Calculations on LaHfTaO6 (space group P-31c) with HSE06 hybrid DFT yield a calculated band gap of 6.0 eV.
Calculations on hole transport in aluminum nitride (space group Fm-3m) with HSE06 with spin–orbit coupling yield an absolute Seebeck coefficient S(T = 300 K) at doping level N = 1e+18 cm⁻³ of 636 uV/K, an absolute Seebeck coefficient S(T = 300 K) at doping level N = 1e+19 cm⁻³ of 438 uV/K, an absolute Seebeck coefficient S(T = 300 K) at doping level N = 1e+20 cm⁻³ of 246 uV/K and an absolute Seebeck coefficient S(T = 300 K) at doping level N = 1e+21 cm⁻³ of 85 uV/K.
Calculations on AlSeBr (space group P63mc) with the Wannier-Mott model (on r²SCAN's masses and permittivity) yield an Eb (Wannier-Mott) of 0.159 eV and a Wannier-Mott exciton radius of 10.9 angstrom.
Calculations on CaIr(BO3)2 (space group R-3) (temperature: 600 K) with r2SCAN meta-GGA yield a median group velocity of heat-carrying phonons along the direction of lowest thermal conductivity of 2.1 km s⁻¹ and a median phonon lifetime (heat-carrying modes, minimum-κ direction) of 9.2 ps.
With r2SCAN meta-GGA, we obtain for La5CoAl2 (space group Pbam) a magnetization M of 0.0 Bohr magnetons per atom.
Calculations on rhombohedral AgScO2 (0001)/tetragonal CuGaSe2 (101) with r²SCAN+rVV10 with HSE06 band edges yield a hole barrier from the film into the substrate of -0.408 eV and an electron barrier from the substrate into the film of 1.75 eV.
Experimentally, V5Ge3 (P63/mcm) has a volume of 14.23 Å³/atom (diffraction). Calculations on V5Ge3 (space group I4/mcm) with r²SCAN+D3 yield an average volume per atom of 14 Å³ per atom.
Calculations on Sr3Al (space group P4/mmm) with r2SCAN meta-GGA yield an average volume per atom of 43 Å³ per atom.